Compound	Symmetry	Case	Theory	Remark	Result	measured
cubic Lu2Pb2O7	Fd-3m	temperature: 300	Boltzmann equation in PET-MAD, on a structure that the potential relaxed and DFT didn't	-	average lattice thermal conductivity at 300 K from the Boltzmann transport equation with a machine-learned potential 3.22 W/m·K; lattice contribution to the thermal conductivity at 300 K, maximum over all directions (Boltzmann transport, machine-learnt potential) 3.22 W/m·K; lattice contribution to the thermal conductivity at 300 K, minimized over direction (Boltzmann equation, ML interatomic potential) 3.22 W/m·K; κ_L anisotropy (max/min) at 300 K from the phonon BTE with an ML potential 1.00; mean lattice contribution to the thermal conductivity at 300 K with all elements monoisotopic (Boltzmann equation, machine-learnt potential) 3.22 W/m·K; mean ratio of phonon linewidth to phonon frequency at 300 K from the Boltzmann equation with MLIP force constants 4.5 %	-
NV⁻ in diamond with side Ge at (−1, −1, 0)% strain, 0.7% ¹³C	-	-	PBE (216 sites) and PyCCE	-	number of nuclear memory qubits per defect 0.223; inhomogeneous dephasing time T_2* 2.52 µs	-
triclinic TcCr2Li4O7	P1	-	r2SCAN+rVV10	-	crystal density 4.70 g/cm³; cohesion energy 5.09 eV per atom	-
BaAlGe	P-6m2	-	DFT-r2SCAN	-	planar-surface α_s 60 %; LSPR quality factor −ε′/ε″ (λ = 633 nm) 0.00; spectral reflectance at 633 nm 40 %; visible light transmittance of a film 10 nm thick 32 %; reflectance difference between polarizations at 633 nm 16 points	-
Sc2AlN3	P-3m1	+3% biaxial strain in the (10-10) plane, other dimensions held	DFT-PBEsol	-	calculated E_g 0.38 eV	-
AlTi2C MAX phase	P63/mmc	10 GPa	DFT-PBEsol	-	density of electronic states g(E) within roughly 0.2 eV on either side of the Fermi level 0.335 states/eV per atom	-
vacancy-ordered double perovskite Cs2TeI6	-	2 GPa	DFT (LDA)	without LO-TO splitting	highest optical phonon frequency at Γ 182 cm^-1	-
CsLi2Re3O12	R-3c	-	HSE06, on the structure from r2SCAN, of the electrons alone, at long wavelengths	-	n (HSE06) 1.562; HSE06 birefringence 0.024	-
orthorhombic Mn2RbAsPo	Cmcm	-	a test of r2SCAN's magnetic order (no splitting calculated)	-	average altermagnetic splitting ⟨ΔE⟩ from HSE06 0.000 eV	-
hexagonal MgB2	-	20 GPa	DFT-PBEsol	-	min. optical phonon freq. at Γ (imag. as negative) 411.3 cm^-1; 300 K electron mean free path 27.08 nm	-
rhombohedral GaHgAsS	R3m	-	DFT-r2SCAN	-	calculated Kane energy parameter of the lowest vertical band-to-band transition 6.47 eV	-
MnFe2	Fmmm	+1.6% biaxial strain in the (010) plane, other dimensions held	MEAM (force field)	-	E(ε) − E(0) 6.715 meV atom⁻¹; average of the two in-plane principal stresses (tension taken as positive) 5.424 GPa	-
orthorhombic ZnK2O2	Ibam	-	DFT-r2SCAN	-	crystal density 3.49 g/cm³; energy relative to the most stable decomposition products -18 meV atom⁻¹; cohesion energy 3.25 eV per atom	density 3.45 g/cm³ (single crystal, X-ray density)
layered LiCrO2	R-3m	-	DFT-HSE06	-	largest atomic magnetic moment 2.43 μB; μ_0M 0.00 T; energetic preference for ferromagnetism over the lowest-lying alternative ordering -49 meV per magnetic atom	ordered moment 2.68 μB (for Cr, neutron diffraction)
orthorhombic NiCsO2	Cmce	-	DFT-r2SCAN	-	largest atomic magnetic moment 1.68 μB; μ_0M 0.00 T; energetic preference for ferromagnetism over the lowest-lying alternative ordering -142 meV per magnetic atom	-
monoclinic AlRu2TcY2	C2/m	-	DFT-PBEsol	-	net magnetic moment μ 0.00 Bohr magnetons per atom	-
rhombohedral Ti2CsSeS3	R-3m	-	DFT-PBE	-	net magnetic moment μ 0.00 Bohr magnetons per atom	-
rhombohedral Cd4Zr2O	R-3m	-	DFT-r2SCAN	-	crystal density 8.16 g/cm³; cohesion energy 3.43 eV per atom; electronic density of states at the Fermi level N(E_F) 0.499 per eV per atom	-
rhombohedral MoNbTaC2	R3m	-	DFT-PBEsol	-	min. optical phonon freq. at Γ (imag. as negative) 111.9 cm^-1; e-ph resistivity at 300 K (I ∥ ab) 26.98 micro-ohm cm; phonon-limited resistivity along the c axis at 300 K 18.62 micro-ohm cm; e-ph coupling constant 0.727; 300 K electron mean free path 3.914 nm	-
rhombohedral HfO2	R-3	-	DFT-r2SCAN	-	crystal density 5.66 g/cm³; energy relative to the most stable decomposition products 266 meV atom⁻¹; cohesion energy 7.55 eV per atom	HfO2 (phase not stated): cohesive energy 7.98 eV per atom (atomization enthalpy at 298 K, from measured heats, thermochemical cycle); HfO2 (tetragonal, P42/nmc): density 10 g/cm³ (high-temperature form)
trigonal IrLu2H3I2	P3m1	-	DFT-PBE	-	volume 21.7 Å3/atom	-
Li2Ta3N5	C2/m	-	DFT-r2SCAN	-	formation energy per atom -1.30 eV per atom	-
β-VAgO3	Cm	-	DFT-r2SCAN	-	crystal density 5.51 g/cm³; cohesion energy 5.07 eV per atom	VAgO3 (orthorhombic): density 5200 kg/m³
antifluorite Li2Te	Fm-3m	+2.4% uniaxial strain along [111]	vdW-DF	-	electron effective mass 0.27 m₀	-